FeGa3 (P42/mnm); GGA-PBEsol; volume 15.4 Å³ per atom; vs experiment: volume = 16.07 Å³/atom (diffraction)